Computed values

CsKMgCl4 (P21/m)
functional: HSE06
calculated bandgap energy: 6.39 eV

AsI2Mg4P (P2/m, #10)
functional: HSE06
calculated bandgap energy: 1.35 eV

FeK2Li3O4 (P2_1/c, #14)
functional: HSE06
calculated bandgap energy: 4.61 eV

Hf2Nb3C2N3 (C2/m), (100) surface, 13.8 Å film
functional: HSE06
calculated bandgap energy: 0.00 eV

AlCo2Zr2 (Immm, #71), (100) face, 4.0 Å slab
functional: HSE12s
calculated bandgap energy: 0.00 eV

Cs2KScBr6 (Fm-3m)
functional: HSE06
calculated bandgap energy: 4.70 eV

K3Ag2PbCl9 (P-3m1)
functional: HSE06
calculated bandgap energy: 0.00 eV

C16H14INO (P2_1, #4)
functional: HSE06
calculated bandgap energy: 4.15 eV

manganese(II) titanate-I, based on the r²SCAN + U crystal structure
functional: r2SCAN0
calculated bandgap energy: 4.72 eV

O3PdTe (P2_1/m, #11), 2D slab, layer number N = 1
functional: PBEsol
calculated bandgap energy: 0.90 eV

CeN5PPu2 (I4/mcm, #140)
functional: HSE06
calculated bandgap energy: 0.59 eV

D019 Co3Cr (P6_3/mmc, #194)
functional: r2SCAN
calculated bandgap energy: 0.00 eV

Ni4PtZn (Cmmm, #65)
functional: r2SCAN
calculated bandgap energy: 0.00 eV

EuF7Pb (P2_1, #4)
functional: HSE06
calculated bandgap energy: 5.02 eV

B24CLi2 (P-4n2, #118)
functional: HSE06
calculated bandgap energy: 0.00 eV

chalcopyrite ZnSnP2 (I-42d), +1% biaxial strain in the (001) plane
functional: LDA
calculated bandgap energy: 0.60 eV
lab value: unstrained ZnSnP2 (I-42d): band gap = 1.62 eV

Ca2TiTaO6 (P21/m)
functional: HSE06
calculated bandgap energy: 1.68 eV

Cd2F8KRh (P2/m, #10)
functional: HSE06
calculated bandgap energy: 3.87 eV

CdNa2O8Sn3 (R-3m, #166)
functional: HSE06
calculated bandgap energy: 3.13 eV

In4S8Sb (Cm, #8)
functional: HSE06
calculated bandgap energy: 0.19 eV

BaO8P2Si (C2/m, #12)
functional: GW (G0W0 from r2SCAN)
calculated bandgap energy: 8.82 eV

AsPbRb (P6_3mc, #186)
functional: PBEsol+D3(BJ)
calculated bandgap energy: 0.38 eV

EuLiO4Si (P2_1/c, #14)
functional: HSE06
calculated bandgap energy: 3.55 eV

Li2CaSiS4 (I-42m)
functional: HSE06
calculated bandgap energy: 3.71 eV

BaLa2S4 (Pnma)
functional: HSE06
calculated bandgap energy: 2.73 eV

HoNa2S4Tb (P2/m, #10)
functional: r2SCAN
remark: 4f levels left out
calculated bandgap energy: 2.65 eV

MnO5Pa (C2/c, #15)
functional: r2SCAN
calculated bandgap energy: 0.00 eV

Sr2CaTeO6 (Fm-3m)
functional: HSE06
calculated bandgap energy: 5.32 eV
lab value: Sr2CaTeO6 (monoclinic double perovskite, P21/c): band gap = 3.75 eV (ceramic, UV-vis diffuse reflectance)

Bi4CaFr4Sr3 (P-42m, #111)
functional: r2SCAN+rVV10
calculated bandgap energy: 1.00 eV

B2BaO7Sb2 (R32, #155)
functional: HSE06
calculated bandgap energy: 3.53 eV

Cu4Si2Y3 (C2/m, #12)
functional: LDA
calculated bandgap energy: 0.00 eV

DyH2O4Tm (Pm, #6)
functional: HSE06
remark: 4f levels left out
calculated bandgap energy: 5.70 eV